First-principles data

Task: estimate the r²SCAN+rVV10 result for a-GeTeSe (atomic ratio Ge:Te:Se = 28:60:12) (remark: a learned potential made the glass).
Answer: harmonic heat capacity (500 K) 0.232 J/(g K) and harmonic heat capacity (600 K) 0.232 J/(g K)

Q: What does r²SCAN+rVV10 with HSE06 band edges give for the H_i defect in ordered MgBr0.5Cl1.5 (R-3m) (under the most favorable growth conditions for the defect)?
A: The formation energy with Fermi level in mid gap is 2.65 eV.

Task: estimate the r2SCAN result for RuLuCa2O6 (C2/m).
Answer: electron density of states mass 2.0 m_e, effective density of conduction states at 300 K 7.3e+19 per cm³, distance to the next conduction band of its spin 0.31 eV, hole mass 4.4 m_e, hole density of states mass 5.8 m_e and effective density of valence states at 300 K 3.5e+20 per cm³

Task: estimate the r2SCAN result for a (010)-oriented NbCsB2O6 surface (Pmn21) (outermost layer O, subsurface Cs and Nb).
Answer: surface energy 0.4 J/m²

Q: What does HSE06 give for Pb2CGe (P63mc) (remark: without LO-TO splitting)?
A: The highest zone-center phonon frequency is 480 cm⁻¹.

Q: What does r2SCAN give for Hf2Ni4ZnIn (P-3m1)?
A: The volume is 15 Å³ per atom.

Q: What does r²SCAN+rVV10 give for Cmcm Fe3Al2Si4(010) on P-4m2 CdZnTe2(112) [zincblende (110)]?
A: The shortest distance across is 2.37 Å and the interface dipole is -0.12 eV.

Task: estimate the r2SCAN result for Ir2NiSc3 (P4/mmm).
Answer: colour CIELAB (L*) 73, colour CIELAB (a*) 7, colour CIELAB (b*) 14 and colour CIELAB (C*) 16

Task: estimate the r²SCAN+rVV10 result for Dy2GeAt2 (R-3m).
Answer: electron density of states mass 1.7 m_e, effective density of conduction states at 300 K 5.5e+19 per cm³, distance to the next conduction band 2.49 eV, hole mass 0.68 m_e, hole density of states mass 1.4 m_e and effective density of valence states at 300 K 4.1e+19 per cm³

Task: estimate the r²SCAN+U result for Pd3Ni2O8 (C2/m).
Answer: mean spins with what they induce (Ni) 2 μB

Q: What does HSE06 give for PuPm3Cs3S8 (R-3m) (remark: 4f levels left out)?
A: The calculated least direct gap is 2.13 eV.

Task: estimate the r2SCAN result for amorphous Ta50Ti50 oxide (remark: a learned potential made the glass).
Answer: static dielectric constant 24.884

Q: What does r2SCAN give for Ta3RuRh2 (Imma)?
A: The states at the Fermi level is 0.84 per eV per atom.

Task: estimate the HSE06+D3 result for solid hydrogen peroxide (HO) (P41212) (at 4 GPa).
Answer: calculated smallest direct gap 7.392 eV

Task: estimate the r²SCAN+rVV10 result for F-43m AlP(110) on C2/m Zn2V2O7(021).
Answer: work of separation 1.60 J/m², shortest distance across 1.74 Å and interface dipole -0.44 eV

Task: estimate the PBEsol result for TaNiGa (F-43m) (+2% biaxial strain in the (001) plane, other dimensions held).
Answer: energy relative to the unstrained cell 15.39 meV/atom and mean in-plane stress, positive in tension 7.703 GPa

Q: What does r²SCAN + spin-orbit coupling give for C15H9BrCl2O (P-1)?
A: The valence spin splitting is 0.00 meV, the valence spin splitting coefficient α is 0.00 eV Å, the conduction spin splitting is 0.00 meV and the conduction spin splitting coefficient α is 0.00 eV Å.

Task: estimate the r²SCAN+U result for Co2KO4 (Pmmn).
Answer: largest spin moment within a sphere 1.05 μB and best other order less best altermagnet -10 meV per magnetic atom

Q: What does r2SCAN give for beta-zinc diphosphide (temp. 300 K)?
A: The lattice thermal conductivity is 18 W/(m K), the isotopically pure lattice thermal conductivity is 19 W/(m K), the lattice thermal conductivity in 100 nm grains is 5.3 W/(m K), the lattice thermal diffusivity is 10 mm²/s, the isochoric heat capacity is 1.81 MJ/(m³ K) and the heat capacity weighted anharmonic linewidth percent of frequency is 0.86.
When ZnP2 (P41212) is measured, the thermal conductivity is 14 W/(m K) (single crystal, 300 K).

Q: What does r²SCAN+rVV10 give for Y6As3TeSe2 (C2/m)?
A: The nearest neighbours (Y–As) is 2.80 Å, the nearest neighbours (Y–Se) is 2.95 Å and the nearest neighbours (Y–Te) is 3.05 Å.

Q: What does r2SCAN give for SrEu2P2O8 (R-3m)?
A: The formation energy is -3.1 eV per atom.

Task: estimate the r²SCAN+U result for MoKP2O7 (P21/c).
Answer: elastic constant (C11) 71.2 GPa, elastic constant (C12) 36.4 GPa, elastic constant (C13) 20.4 GPa, elastic constant (C22) 115 GPa, elastic constant (C23) 19.8 GPa and elastic constant (C33) 144 GPa

Q: What does r2SCAN give for PtNiZrSc (F-43m)?
A: The permittivity at 633 nm (ε1) is -2.3 and the permittivity at 633 nm (ε2) is 10.

Task: estimate the r²SCAN+rVV10 result for C22H32Cl2Cu2N6O10 (P-1).
Answer: field gradient Vzz (Cu) 1.73 ×10²¹ V/m², field gradient's asymmetry (Cu) 0.54, quadrupole coupling size (Cu) 9.19 MHz, highest NQR line (Cu) 4.81 MHz, field gradient Vzz (Cl) 0.42 ×10²¹ V/m² and field gradient's asymmetry (Cl) 0.50